crystal, space group, case, theory, remark, result, lab value
manganese indium chromium selenide Mn2InCr3Se8, R-3m, -, r²SCAN, -, Curie temperature 91 K; mean field temperature 196 K; Curie Weiss temperature 121 K; magnon bandwidth 66 meV, -
Rb2Pa2O5F2, I4/mmm, -, r²SCAN, -, electron density of states mass 10 m_e; effective density of conduction states at 300 K 8.3e+20 per cm³; distance to the next conduction band 0.04 eV; hole mass 0.96 m_e; hole density of states mass 3.3 m_e; effective density of valence states at 300 K 1.5e+20 per cm³, -
C5H12N2S, C2/c, -, r2SCAN+rVV10, -, formation energy -0.12 eV/atom, -
tetragonal CuInS2 (101) with a wurtzite-stannite Cu2MgSiSe4 (010) overlayer, -, -, r2SCAN+rVV10, -, work of separation 0.49 J/m²; shortest distance across 2.27 Å; interface dipole -0.46 eV, -
sodium platinum oxide Na2PtO3, Fddd, -, r²SCAN, -, energy above hull 0.0 meV/atom; cohesive energy 4.06 eV/atom; density 7.20 g/cm³; formation energy with spin-orbit coupling -1.351 eV/atom, -
radium lead fluoride Ra2PbF6, Immm, -, r2SCAN shifted to the HSE06 gap, -, onset of direct absorption at 1 per μm 6.66 eV; calculated onset above band gap 0.45 eV; onset of direct absorption at 10 per μm 6.91 eV; direct absorption at 589 nm 0.00 per μm; efficiency of an ideal solar cell 0.5 μm thick by direct absorption 0.0 %, -
BeIr deposited on a-ZrO2, -, -, r²SCAN, a learned potential made the glass; this method failed a lab check: effective work function on HfO₂, effective work function 4.269 eV, -
C11H15BO3, P-1, -, r2SCAN+rVV10, -, distance to the next valence band 0.19 eV, -
scheelite-type rubidium periodate, -, -, r²SCAN, without LO-TO splitting, highest zone-center phonon 860 cm-1, "highest zone-centre phonon = 853.3 cm⁻¹ (powder, 293 K, Raman)"
Bi2MnTiO6, R3, -, r2SCAN+U, -, distance to the next valence band of its spin 0.05 eV, -
copper zinc oxide Cu2ZnO3, Pmmn, -, r²SCAN, -, isochoric specific heat at 298 K 0.509 J/(g K), -
Mg2HgS3, Fdd2, -, r²SCAN, -, largest shear thickness coupling k2 5.7 %; largest clamped film e31f 0.39 C/m²; largest harvesting figure 1.8 GPa, -
BaAuAl6 intermetallic, P4/mmm, -, r²SCAN, -, field gradient Vzz (Ba) 5.46 ×10²¹ V/m²; field gradient's asymmetry (Ba) 0.00; quadrupole coupling size (Ba) 31.2 MHz; highest NQR line (Ba) 15.6 MHz, -
AuAlSe2, I-42d, on the lattice of AgAlSe2, PBEsol, -, calculated band gap 0.00 eV, -
YbMn4Al8, I4/mmm, "(101) surface, ending in half a plane of Al over YbMn2Al2", r²SCAN, -, work function 3.96 eV, -
TiTa2Ru6Al3, P-3m1, "W substituting for Ta, 25% W", PBEsol, -, density of states within about 0.4 eV of the Fermi level 0.358 states/eV per atom, -
nickel aluminum chromium sulfide NiAl2Cr3S8, R3m, -, r²SCAN, -, shear modulus 49.7 GPa; Young's modulus 127 GPa; Poisson ratio 0.28; density 3.59 g/cm³; hydrostatic bulk modulus 95.3 GPa; universal anisotropy index 0.08, -
magnesium silver titanium sulfide MgAg2TiS4, I-4, -, PBEsol, without LO-TO splitting, highest zone-center phonon 405 cm-1, -
C7H13ClN2O, P-1, -, r2SCAN+rVV10 shifted to the HSE06 gap, -, refractive index at 589 nm (at 26° from b) 1.59; refractive index at 589 nm (at 39° from c) 1.63; refractive index at 589 nm (at 34° from a) 1.98, -
Fe2Ni3Pt2, C2/m, -, r²SCAN, -, resistivity times mean free path along worst axis 12.9 ×10⁻¹⁶ Ω m²; spin polarisation of current 59 %, -
strontium scandium rhodium oxide Sr3ScRhO6, R-3c, T/K = 600, r²SCAN, -, lattice thermal conductivity within one 100 nm grain (a) 2.3 W/(m K); lattice thermal conductivity within one 100 nm grain (b) 2.3 W/(m K); lattice thermal conductivity within one 100 nm grain (c) 4.5 W/(m K), -
inverse trirutile Cr2MoO6, -, -, r2SCAN+U and HSE06, -, static dielectric constant 21.5, -
ordered CdSe0.25S0.75, Pmn21, -, HSEsol, -, calculated band gap 1.94 eV, -
Zr2CrIr2CuAl2, P-4m2, -, r²SCAN, -, formation energy -0.70 eV/atom, -
calcium aluminum germanide CaAlGe2, P-3m1, -, r²SCAN, -, mean Bader charge (Ca) 1.40 e; mean Bader charge (Al) 1.82 e; mean Bader charge (Ge) -1.61 e, -
potassium calcium zinc fluoride K3CaZn2F9, P-3m1, -, r²SCAN, -, formation energy -3.12 eV/atom, -
Ni, Fm-3m, at 300 K, r²SCAN, -, cubic forces at classical thermal displacements percent of harmonic 16; four phonon percent of heat carrying phonons scattering 16; tunnelling percent of conductivity 0.00, -
niobium molybdenum beryllium silicide Nb4MoBe2Si, I4/mcm, spin-orbit: if heavy, "phonons alone in r2SCAN, at 300 K", -, phonon-limited resistivity at 300 K 67.90 μΩ cm; mean free path of electrons at 300 K 3.3 nm, -
olivine LiFeAsO4, Pnma, -, r2SCAN+U, -, highest phonon frequency 892 cm-1; highest longitudinal phonon frequency at gamma 892 cm-1; mean phonon frequency 377 cm-1; Debye temperature of the mean phonon frequency 724 K; widest phonon gap 203 cm-1; zero point energy 70.2 meV/atom, -
yttrium nitride Y2N, P-3m1, spin-unpolarized, rev-vdW-DF2, -, density 5.10 g/cm³; states at Fermi level 1.173 per eV per atom, -
Tc2Cl8F, C2/m, -, r²SCAN, -, Neel temperature 105 K; mean field temperature 165 K; Curie Weiss temperature 101 K; magnon bandwidth 52 meV; fastest magnon speed 7.8 km/s, -
Co3Al2Si3O12, Ia-3d, -, PBE, in its own antiferromagnetic order, magnetic moment 0.00 μB/atom, -